Calculated properties

In3Sr [P63/mmc] by r²SCAN -> flat-surface absorptance averaged over the solar spectrum 29 %, plasmonic FOM (−Re ε/Im ε) at 300 nm 0.95, optical reflectance for 300 nm light 60 %, luminous transmittance in daylight (10 nm film) 25 %
β-cadmium indium selenide [I-4] by LDA -> computed energy band gap 0.74 eV; vs experiment: band gap = 1.3 eV (β, indirect, absorption edge)
EuRhC2 [Amm2] by r²SCAN -> formation energy from the elements -0.26 eV per atom
rock-salt HgTe [Fm-3m] by the RPA on formation and cohesion (on PBEsol's orbitals) -> cohesive energy E_coh from ACFDT-RPA 1.27 eV per atom, RPA-calculated E_form -0.04 eV per atom; vs experiment: HgTe (F-43m): cohesive energy = 1.6 eV per atom (298 K); HgTe (cubic, F-43m): formation enthalpy = -0.167 eV/atom (298 K)
rubidium hexafluoroplumbate(IV) [P-3m1] by r²SCAN (remark: without LO-TO splitting) -> ω_max(Γ) 510 cm⁻¹
B2Co3U [P6/mmm] by r²SCAN -> net magnetization 0.27 μB per atom
antifluorite Li2S [Fm-3m], at 20 GPa by GGA-PBEsol -> compression modulus 111 GPa; vs experiment: Li2S (Fm-3m) at ambient pressure: bulk modulus = 52 GPa
hexagonal strontium nickelate [P63/mmc] by GGA-PBE -> computed minimum direct energy gap 1.30 eV
antifluorite dimagnesium stannide [Fm-3m] by revPBE -> volume 27.0 Å³/atom; vs experiment: volume = 25.73 Å³/atom (diffraction)
Mo4S8Sn [F-43m] by r²SCAN -> ρ 5.15 g/cm3, decomposition energy (negative if stable) 69 meV atom⁻¹, atomization energy per atom 4.63 eV per atom
BiIO2Sr [Cmcm], temperature: 300 by PET-MAD, anharmonic (SCPH), on a structure that the potential relaxed and DFT didn't -> static frequency of the softest supercell mode at 300 K from SCPH with an MLIP 17 cm⁻¹, SCPH static frequency of the lowest cell-doubling phonon at 300 K with an MLIP 27 cm⁻¹, lowest static optical phonon frequency at Γ, if that mode is polar (SCPH, ML potential, 300 K) 52 cm⁻¹, anharmonicity measure σ^A at 300 K (SCPH, MLIP) 0.23, SCPH phonon free energy at 300 K using a machine learning interatomic potential -17.1 meV atom⁻¹, minimum T with no imaginary phonon modes (SCPH + MLIP) 0.0 K
CsCl-type InRh [Pm-3m] by optB88-vdW -> volume 17.2 Å³/atom; vs experiment: volume = 16.32 Å³/atom (diffraction)